- Na4MnO4 (space group P-1): r²SCAN+U shortest Mn–O distance 1.77 Å, shortest Na–O distance 2.28 Å
- Sr₂NiCu (space group R3m, rhombohedral), (112̄0) facet, 8.3 Å film: DFT-PBEsol electronic density of states near the Fermi level (within about 0.2 eV) 0.761 states/eV per atom
- BaCa₂LaPd (space group P4/mmm, tetragonal): DFT (r2SCAN) formation energy -0.31 eV per atom
- RbAg₃Te₂ (space group C2/m, monoclinic): PET-OMat-S (machine-learned potential) volume per atom 29.7 Å³/atom [expt.: volume = 28.47 Å³/atom (diffraction)]
- alpha-quartz SiO₂, carbon-for-silicon substitution paired with hydrogen at an interstitial site: hybrid DFT (HSE06) binding energy of the complex (p-type limit, E_F = E_v, positive means attraction) 0.38 eV, binding energy of the complex (E_F = E_v + E_g/2, positive means attraction) 1.18 eV, binding energy of the complex (neutral pair from neutral constituents, positive means attraction) 1.68 eV
- Li₂HgSiSe₂Te₂ (space group Fmm2, orthorhombic), +2.4% shear strain between [010] and [100]: PET-MAD-S 1.6 (machine-learned potential) E(ε) − E(0) 0.421 meV/atom, tangential stress 0.218 GPa
- YSc₂Rh (space group Pnma, orthorhombic): DFT (r2SCAN) net magnetic moment μ 0.14 Bohr magnetons per atom
- YMg2 (space group Pnma): DFT (r2SCAN) bare plasma frequency ω_pl 3.06 eV, √⟨v_F²⟩ 3.70 ×10⁵ m/s, interconnect figure of merit ρλ 21.3 ×10⁻¹⁶ Ω m², ω_p,min 3.03 eV, max. plasma freq. 3.11 eV, resistivity scaling figure of merit ρλ for the best axis 19.7 ×10⁻¹⁶ Ω m²